We ran PBEsol on zinc-blende ZnS (at a pressure of 9 GPa) and found that its mean electron mass is 0.19 m_e. In experiments on ZnS (zincblende, F-43m) at ambient pressure, the electron mass is 0.3 m_e (298 K). When SrBi2O6 (space group P-31m) is calculated with r2SCAN+rVV10, the energy of formation is -1.55 eV/atom. When akimotoite (MgSiO3) (space group R-3) is calculated with HSEsol, the calculated band gap is 7.95 eV. As measured, MgSiO3 (enstatite, Pbca) has a band gap of 8.8 eV (300 K, normal-incidence specular reflectance). When orthorhombic SiS2 (space group Ibam) is calculated with r²SCAN, the electronic permittivity by r2SCAN is 3.57. When Al1 Hf1 Lu1 O5 (space group Amm2) (at a pressure of 4 GPa) is calculated with optB88-vdW, the calculated smallest direct gap is 3.657 eV. When C1 Mo1 Ta1 (space group P2_12_12) (spin-unpolarized) is calculated with r²SCAN, the energy of formation is -0.43 eV/atom. We ran GW (G0W0@r2SCAN) on Hg1 O3 V1 (space group C2/m) and found that its calculated band gap is 3.41 eV. We ran r2SCAN+rVV10 on Nb1 Se1 (space group P-6m2) and found that its energy of formation is -0.71 eV/atom. We ran r²SCAN on Li1 P1 Zn1 (space group F-43m) and found that its lowest optical phonon at the zone centre (negative if imaginary) is 230.3 cm⁻¹. When Al4 C2 Ge1 (space group R3m) is calculated with r2SCAN+rVV10, the density of states within about 0.2 eV of the Fermi level is 0.223 states/eV per atom. We ran HSEsol on a two-dimensional crystal of In2 S3 (bilayer, 0° twist, S atop S) and found that its calculated band gap is 1.74 eV. When Al2 Ge3 Mo1 Rh2 (space group P-1) is calculated with r²SCAN, the calculated band gap is 0.00 eV. When Ba1 O4 Sr1 V1 (space group Cc) is calculated with r2SCAN+U (remark: the magnetic order is undecided), the largest atomic moment is 0.70 μB, the magnetisation is 0.00 T and the lead of parallel spins over the best other order is 0.0 meV per magnetic atom. We ran r²SCAN on Li1 Ru1 Sc2 (space group Fm-3m) and found that its volume is 17.3 Å³/atom. We ran WC on 3C-SiC (space group F-43m) (uniaxially strained by -1% along [110]) and found that its hole mass (harmonic mean over directions) is 0.498 m_e. In the lab, unstrained SiC (3C, F-43m) shows a hole mass of 0.45 m_e. When orthorhombic MgSiN2 is calculated with r²SCAN, the electronic permittivity by r2SCAN is 4.08. We ran r2SCAN+rVV10 on K1 O1 Tl1 (space group P2_1/m) and found that its volume is 23.9 Å³/atom. Experimentally, K1 O1 Tl1 (C2/m) has a volume of 23.41 Å³/atom (diffraction). When InSb-I is calculated with r²SCAN, the density is 5.58 g/cm³, the energy above competing phases is -233 meV/atom, the cohesive energy is 2.72 eV/atom and the states at Fermi level is 0.00 per eV per atom. In the lab, it shows a density of 5.77 g/cm³ (300 K) and a cohesive energy of 523 kJ/mol (298 K, enthalpy of atomization at 25 C). When B1 Br2 H4 Tl3 (space group C222) is calculated with G0W0 with spin-orbit coupling, the calculated band gap is 2.98 eV. When LiY2Pd2 (space group P4/mbm) is calculated with a learned potential, Reuss's bound at 300 K, on a structure that the potential relaxed and DFT didn't, the Reuss bulk modulus at 300 K by a learned potential is 69.3 GPa. We ran r2SCAN+rVV10 on Cs1 Fe1 S3 Sn1 (space group Fmmm) and found that its volume is 27.1 Å³/atom. When VMnOsGe (space group F-43m) is calculated with r²SCAN, the bulk modulus is 189 GPa. When Ag1 Cu2 Pt1 (space group I-4m2) is calculated with r²SCAN, the lowest optical phonon at the zone centre (negative if imaginary) is 128.2 cm⁻¹. We ran r²SCAN on F5 Lu1 Zn1 (space group I-4) and found that its energy of formation is -3.50 eV/atom.